Task: estimate the r²SCAN result for C12H16O5 (P-1, triclinic).
Answer: band gap Eg neglecting spin-orbit coupling (r2SCAN) 4.47 eV

Task: estimate the r²SCAN result for RhAsSe (P213).
Answer: Rh RMS displacement per axis at 0 K 0.031 Å, As RMS displacement per axis at 0 K 0.035 Å and Se RMS displacement per axis at 0 K 0.035 Å

Task: estimate the r²SCAN result for Y3Pt2Ga7 (Cmmm).
Answer: Y 4d projected DOS at the Fermi level (states/eV per Y atom) 0.53, Pt 5d projected DOS at the Fermi level (states/eV per Pt atom) 0.22, Ga 4s projected DOS at the Fermi level (states/eV per Ga atom) 0.032 and Ga 4p projected DOS at the Fermi level (states/eV per Ga atom) 0.27

Task: estimate the r2SCAN+rVV10 result for C14H20N4S (P2_1, monoclinic).
Answer: electron effective mass me* along the b direction 3.9 m_e and electron effective mass along a 19 m_e

Q: What does r²SCAN give for LiMg3Hg (Cmcm, orthorhombic)?
A: The calculated energy band gap is 0.00 eV.

Task: estimate the r2SCAN+rVV10 result for CsEr2Ag3Te5 (Cmcm, orthorhombic).
Answer: principal component of the electric field gradient at the cesium site 4.18 ×10²¹ V/m², Cs quadrupolar asymmetry parameter ηQ 0.20, size of the Cs NMR quadrupolar coupling CQ 0.347 MHz and position of the highest-frequency peak in the cesium NQR spectrum 0.074 MHz

Task: estimate the r²SCAN result for TaNb3Zn8 (P3m1, trigonal).
Answer: E_form -0.21 eV atom⁻¹

Task: estimate the Boltzmann equation in r2SCAN, with Se's mass set to 160 result for Al2GeSe (P-4m2) (temperature: 300, mass of: Se, mass: 160.0).
Answer: relative coherence contribution to the lattice thermal conductivity at 300 K (BTE, r2SCAN, one element's mass changed) 0.19 %, relative weight of four-phonon processes in the scattering of heat-conducting phonons at 300 K after changing the mass of one atomic species (r2SCAN Boltzmann transport) 8.7 %, Λ50 at 300 K (phonon BTE, r2SCAN, mass of one element changed) 238.7 nm, BTE-calculated LTC along the a axis at 300 K using r2SCAN with one element assigned a different mass 21.56 W/(m·K), κL along b at 300 K (r2SCAN, phonon BTE, modified mass for one element) 21.56 W/(m·K) and κph ∥ c (300 K, phonon BTE, DFT-r2SCAN, modified mass for one element) 18.87 W/(m·K)

Task: estimate the r2SCAN+rVV10 result for ZnAl2Te2Se2 (P1, triclinic).
Answer: elastic stiffness C45 -0.1 GPa, elastic stiffness C46 0.7 GPa and elastic stiffness C56 0.2 GPa

Task: estimate the N12 result for LuKO2 (R-3m, rhombohedral).
Answer: E_form -2.44 eV atom⁻¹

Q: What does r²SCAN give for HgTiO3 (R-3c, rhombohedral)?
A: The G-modulus is 87.4 GPa, the modulus of elasticity is 230 GPa, the negative ratio of transverse to axial strain is 0.31, the density is 8.62 g cm⁻³, the bulk modulus under hydrostatic loading is 203 GPa and the universal elastic anisotropy index is 0.11.

Task: estimate the r²SCAN result for the Ag_Al–Al_Ag double antisite in AgAl3As2Se2 (P-4m2, tetragonal) (charge: 0).
Answer: energy required to interchange two atoms on nearby lattice sites 1.35 eV

Q: What does MACE-MPA-0 (machine-learned potential) give for B2 FeRh (Pm-3m, cubic)?
A: The E_form is -0.04 eV atom⁻¹.

Q: What does r²SCAN give for La4FeAu (C2/c, monoclinic)?
A: The mean sphere-integrated spin moment per Fe atom is 2.33 μB.

Q: What does r²SCAN give for In2Hf8N9 (R-3m, rhombohedral)?
A: The atomic volume is 13.2 Å³ per atom.

Q: What does r²SCAN give for gamma-Si3N4?
A: The elastic stiffness C11 is 565 GPa, the elastic stiffness C12 is 200 GPa and the elastic stiffness C44 is 359 GPa.

Task: estimate the G₀W₀@r2SCAN (with r2SCAN's spin-orbit coupling added) result for SnS2 (Fd-3m, cubic).
Answer: calculated lowest direct G₀W₀ quasiparticle gap including SOC 2.39 eV and calculated direct QP gap minus fundamental QP gap (G_0W_0, SOC included) 0.14 eV

Task: estimate the r2SCAN+rVV10 result for hexagonal molybdenum disulfide (0001) deposited on calcium telluride (100).
Answer: work per unit area to separate the interface into two free surfaces 0.320 J/m2, minimum distance across the interface d_min 3.49 Å and interfacial dipole energy 0.149 eV

Task: estimate the r2SCAN+rVV10 result for TaP4S5Cl5 (P-1, triclinic).
Answer: mh at 18° to the (001) plane normal 1.6 m_e and hole effective mass at 12° from the b axis 5.9 m_e

Task: estimate the optB86b-vdW result for Re4Sb2Se11 (P1, triclinic).
Answer: magnetization M 0.00 μB per atom

Task: estimate the HSE06 + spin-orbit coupling result for electrons in RuSi4P4 (P1).
Answer: thermoelectric power at 600 K and a carrier density of 1e+18 cm⁻³ -616 μV/K, thermoelectric power at 600 K and a carrier density of 1e+19 cm⁻³ -419 μV/K, thermoelectric power at 600 K and a carrier density of 1e+20 cm⁻³ -236 μV/K and thermoelectric power at 600 K and a carrier density of 1e+21 cm⁻³ -105 μV/K

Q: What does r2SCAN+rVV10 give for 2H-WSe2 (P6_3/mmc, hexagonal) (remark: without LO-TO splitting)?
A: The maximum zone-center phonon frequency (no LO-TO splitting) is 310 1/cm.
In experiments on WSe2 (P63/mmc), the highest zone-centre phonon is 310 cm⁻¹ (resonant Raman scattering).

Task: estimate the r2SCAN+U result for TlTiVF6 (C2/c, monoclinic).
Answer: magnetization M 0.00 μB per atom

Q: What does r²SCAN give for LaTiTaO6 (C2, monoclinic)?
A: The E_form is -3.46 eV atom⁻¹.

Q: What does HSE give for NiAu4 (Immm, orthorhombic) (same cell size and shape as PdAu4)?
A: The mean density of states in a window of roughly ±0.2 eV centred on EF is 0.392 states/eV per atom.

Q: What does r²SCAN give for V5Mn4Ru (P4/mmm, tetragonal)?
A: The density is 7.19 g cm⁻³, the energy above the lowest-energy combination of other phases is 10 meV per atom, the energy of cohesion is 4.50 eV atom⁻¹ and the D(EF) is 0.63 per eV per atom.

Q: What does PET-OMat-S (machine-learned potential) give for Cu4Co8Sn3Si (R-3m, rhombohedral)?
A: The atomic volume is 12.5 Å³ per atom.

Q: What does PET-OMat-S (machine-learned potential) give for Sr2MgAl3 (Cm, monoclinic)?
A: The atomic volume is 26.9 Å³ per atom.
In the lab, Sr2MgAl3 (P63/mmc) shows a volume of 29.69 Å³/atom (293 K, diffraction).

Q: What does r2SCAN with HSE06 band edges give for hydrogen in an interstitial position in alpha-GaPO4 (P3_121, trigonal) (at the defect's most favorable μ limit)?
A: The ΔEf(q = +1) with the Fermi energy at the VBM is -2.18 eV and the ΔEf(q = -1) with the Fermi energy at the VBM is 6.72 eV.

Q: What does r2SCAN+rVV10 give for monolayer MoTe2 on ZrSiSe?
A: The work of adhesion W_adh for rigid separation is 0.301 J/m2, the equilibrium interlayer distance deq is 3.58 Å, the WF of the contact is 4.88 eV and the vacuum level shift on adding the 2D layer is -0.0260 eV.

Q: What does r2SCAN+rVV10 give for Cs2LiScSb2 (Ibam, orthorhombic)?
A: The atomic volume is 36.5 Å³ per atom.

Q: What does r²SCAN give for EuF2 (Fm-3m)?
A: The nearest-neighbour bond length d(Eu–F) is 2.51 Å.